Cu1.083Ag1.917AsS4 (Pmn21), random alloy; DFT-HSE06; theoretical band-gap energy 1.22 eV
In₃As₅F₁₂ (P6₃mc); r²SCAN+rVV10; theoretical band-gap energy 1.73 eV
tin dioxide (SnO₂) (C2/m); DFT-r2SCAN; theoretical band-gap energy 2.44 eV [expt.: SnO2 (P42/mnm): band gap = 3.6 eV (300 K, optical)]
CsRbCa₂As₂ (P4mm); DFT-HSE06; theoretical band-gap energy 2.05 eV
MnSbTe (P3m1), nanosheet, 2 layers; DFT-HSE06; theoretical band-gap energy 0.00 eV
Bi₂CuS₄ (Pnma); DFT-HSE06; theoretical band-gap energy 0.00 eV
HgZn3S4 (R3m); DFT-HSE06; theoretical band-gap energy 1.95 eV
CsUS3 (Pm-3m); DFT-HSE06; theoretical band-gap energy 1.54 eV
La₃Re₂O₁₀ (C2/m); DFT-HSE06; theoretical band-gap energy 1.26 eV
Mg2Pb2Se3Te (P1), (010) surface, 4.2 Å film; HISS+SOC; theoretical band-gap energy 2.56 eV
Gd2Ti2O5S2 (I4/mmm); DFT-r2SCAN; theoretical band-gap energy 1.16 eV [expt.: optical gap = 2.1 eV]
defect chalcopyrite mercury gallium selenide; DFT (LDA); theoretical band-gap energy 0.89 eV [expt.: band gap = 1.95 eV (defect chalcopyrite, 298 K)]
Ba₂TlNbO₆ (R3̄); AM05; theoretical band-gap energy 2.22 eV
Na₆InSn₂ (R3̄m); DFT-r2SCAN; theoretical band-gap energy 0.00 eV
Co₂NiGe₂ (R3m), +1.6% uniaxial strain along [11-20], other dimensions held; DFT-HSE06; theoretical band-gap energy 0.00 eV
Na₃CuF₆ (Ia3̄); r²SCAN+U; theoretical band-gap energy 2.52 eV
CsCaPdF₆ (Imma); DFT-r2SCAN; theoretical band-gap energy 1.41 eV
HfTiS₂Se₂ (P2/m); DFT-r2SCAN (remark: doubtful: the gap is so narrow that the bands may be crossed or inverted); theoretical band-gap energy 0.08 eV
half-Heusler ZrCoSb (F4̄3m); PBE+D3; theoretical band-gap energy 1.09 eV
Tl₄HfTe₄ (R3̄); G0W0 with spin-orbit coupling; theoretical band-gap energy 0.84 eV
chalcopyrite silver gallium telluride, +1% biaxial strain in the (001) plane; MS-PBEl; theoretical band-gap energy 0.41 eV [expt.: unstrained AgGaTe2 (chalcopyrite, I-42d): band gap = 1.31 eV (300 K, direct)]
LaZn₃Si (Fmm2); DFT-HSE06; theoretical band-gap energy 0.00 eV
Rb₂LiPbBr₅ (Cmc2₁); DFT-HSE06; theoretical band-gap energy 3.83 eV
Sc₂Bi₄O₉ (C2/m); EV93; theoretical band-gap energy 1.25 eV